First-principles data

With HSE06+D3, we obtain for GaNH3F3 in Aem2 a volume of 9.0 Å³/atom. In the lab, GaNH3F3 (Aem2) shows a volume of 9.14 Å³/atom (diffraction).
With r2SCAN, we obtain for BePtIrB2 in P4/nmm a volume of 10.3 Å³/atom.
Calculations on WVCP in R3m with LAK yield a volume of 12.3 Å³/atom.
With revPBE+D3(BJ), we obtain for hexagonal ZnS ((0001) plane strained biaxially by +3%) a volume of 20.5 Å³/atom. Experimentally, unstrained ZnS (P63mc) has a volume of 19.81 Å³/atom (diffraction).
With r2SCAN, we obtain for SrCu2GeS4 in I222 a volume of 21.1 Å³/atom. Experiment gives SrCu2GeS4 (P32) a volume of 20.81 Å³/atom (diffraction).
Calculations on TlLi3N in P3m1 with r²SCAN+rVV10 yield a volume of 14.3 Å³/atom.
With PBE, we obtain for half-Heusler SnNiTi a volume of 17.5 Å³/atom. In experiments on it, the volume is 17.44 Å³/atom (diffraction).
With PBE, we obtain for zinc-blende GaAs a volume of 24.2 Å³/atom. In experiments on it, the volume is 22.59 Å³/atom (diffraction).
With PET-OMAD-S (machine-learned potential), we obtain for Ga2NAs in P-4m2 a volume of 16.4 Å³/atom.
With PET-OMat-S (machine-learned potential), we obtain for Nb2CSn MAX phase in P63/mmc a volume of 16.1 Å³/atom.
Calculations on Ca2KCs2F7 in I4/mmm with HSE06 yield a volume of 20.0 Å³/atom.
Calculations on Nb2CuBS2 in R3m (treated as non-magnetic) with PBE yield a volume of 15.1 Å³/atom.